Simulation summary

crystal	symmetry	system	theory	result	measured
orthorhombic LaAcGa$_2$O$_6$	Imm2	-	r²SCAN	heat of formation -2.96 eV per atom	-
orthorhombic Sn$_3$Se$_4$	Pbam	-	PBE	atomic volume 30.2 Å³/atom	-
rhombohedral PbZrO$_3$	R3m	-	r²SCAN	static relative permittivity 41.5	PbZrO3 (Pbam): static permittivity 55 (polycrystal, 98% dense, 10 K, infrared reflectivity fit and submillimetre transmission)
tetragonal U$_2$RuC$_2$	I4/mmm	-	r²SCAN	density ρ 13.41 g/cm³; cohesive energy 6.82 eV per atom; density of states at the Fermi energy 0.52 per eV per atom	-
Mn(OH)3	P1	-	r2SCAN+U+rVV10	density ρ 3.08 g/cm³; energy above the convex hull of competing phases 36 meV per atom	-
monoclinic ordered W$_{0.25}$Mo$_{0.75}$O$_3$	Cm	ultrathin sheet, layer count 2	rev-vdW-DF2	cleavage energy E$_{cl}$ 0.29 J/m^2	-
triclinic Rb$_3$Bi$_2$Br$_9$	P1	-	r2SCAN with spin-orbit coupling	r2SCAN VBM valley splitting 0.000 meV	-
trigonal PbBi$_4$Te$_7$	P-3m1	-	rev-vdW-DF2	magnetic moment per atom 0.00 μ_B/atom	-